Computed values

Compound & Space group & Case & Method & Remark & Theoretical bandgap energy [eV] & expt. \\
\hline
Bi2 In2 Sn1 Sr1 & Pmc2₁, no. 26 & - & HSE06 hybrid DFT & - & 0.00 & - \\
PtS2 & R-3m & start: r²SCAN & GW (G₀W₀@r²SCAN) & - & 1.50 & PtS2 (P-3m1): band gap = 0.95 eV (layer-type structure) \\
Ag1 Cd2 Ga1 Se4 & Cm, no. 8 & (010) biaxial strain, ε∥ = +2%, ε⊥ = 0 & HSE06 hybrid DFT & - & 0.58 & unstrained Ag1 Cd2 Ga1 Se4 (Pmn21): band gap = 1.7 eV (293 K, optical absorption edge) \\
CsSc(SeO3)2 & Pnma & on the r2SCAN structure & CAM-B3LYP & - & 9.05 & optical gap = 5.2 eV (298 K, UV-vis diffuse reflectance) \\
C₁₈H₁₂N₂O₄ & P-1, no. 2 & - & r²SCAN+rVV10 & - & 3.48 & - \\
SnAs4Se7 & P-3m1 & - & rev-vdW-DF2 & doubtful: the gap is so narrow that the bands may be crossed or inverted & 0.12 & - \\
Bi3 O2 Se3 & I4/mmm, no. 139 & - & r²SCAN+rVV10 & - & 0.59 & - \\
Cs2UF8 & Imm2 & - & r2SCAN meta-GGA & - & 3.26 & - \\
Bi1 Hf1 Ir1 & F-43m, no. 216 & in the unit cell of HfCoBi & HSE06 hybrid DFT & - & 1.28 & - \\
ordered GaTe₀.₅Se₀.₅ & P-6m2, no. 187 & - & DD-RSH-CAM & - & 1.24 & GaTe0.5Se0.5 (alloy, monoclinic, C2/m): band gap = 1.8 eV (nanostructure, photoluminescence) \\
C2H8Cl5Hg2N & P21/c & - & HSE06 hybrid DFT & - & 3.78 & - \\
Al1 Cl6 Cs2 K1 & Fm-3m, no. 225 & - & HSE06 hybrid DFT & - & 6.10 & - \\
iron diboride (FeB₂) & - & (10-10) slab, thickness of about 10 Å, with substitution of the outermost Fe by Mn & DFT-LDA & - & 0.00 & - \\
Ge1 Ir2 Se5 & P2/m, no. 10 & - & HSE06 hybrid DFT & - & 1.30 & - \\
Br2 Cl4 Rb2 Sn1 & I4/mmm, no. 139 & - & r2SCAN meta-GGA & - & 2.43 & - \\
Ga3 Rh2 Ti3 & P-62m, no. 189 & - & r2SCAN meta-GGA & - & 0.00 & - \\
F4 Sr1 Zn1 & I4₁/a, no. 88 & - & HSE06 hybrid DFT & - & 7.61 & - \\
Bi1 Ho1 Te3 & R3m, no. 160 & - & HSE06+D3 & 4f levels left out & 1.11 & - \\
Mn1 Te5 & Cmmm, no. 65 & - & r²SCAN+rVV10 & - & 0.00 & - \\
pyrochlore LHO & Fd-3m, no. 227 & - & DD-RSH-CAM with spin-orbit coupling & - & 7.12 & La2Hf2O7 (Fd-3m): band gap = 5.6 eV (film, photoconductivity) \\
Cu2 Hg1 Sn1 Te4 & Aem2, no. 39 & - & r2SCAN meta-GGA & - & 0.00 & - \\
Pb1 Se4 Zn2 & I-4, no. 82 & in the unit cell of Zn₂SnSe₄ & DFT (PBEsol) & - & 0.00 & - \\
B2 Ca1 Ge1 O6 & R-3, no. 148 & - & r2SCAN meta-GGA & - & 5.50 & - \\
Ac1 La1 O2 Te1 & I4mm, no. 107 & - & DD-r²SCANH with spin-orbit coupling & - & 3.19 & - \\
InGaS3 & P61 & - & r2SCAN meta-GGA & - & 2.65 & band gap = 2.73 eV (imaging spectroscopic ellipsometry) \\
Rb5AuI4 & I4/mmm & - & HSE06 hybrid DFT & - & 3.52 & - \\
NiAs-type BeTe & P63/mmc & at 5 GPa & HSE03 & - & 0.00 & BeTe (zinc blende, F-43m) at ambient pressure: band gap = 2.8 eV (300 K, indirect, optical reflection) \\
As4 Ge1 S8 & F-43m, no. 216 & under 1.5 GPa & PBE0 & - & 2.18 & - \\
As1 In1 Se1 Zn1 & R3m, no. 160 & - & HSE06 hybrid DFT & - & 0.95 & - \\
K2PbSnBr2Cl4 & P21/c & - & G0W0 with spin-orbit coupling & - & 3.17 & - \\
CaW2O6 & Pnma & no spin & r²SCANh & - & 0.00 & - \\
As1 F1 Li4 & Cmc2₁, no. 36 & - & HSE06 hybrid DFT & - & 2.59 & - \\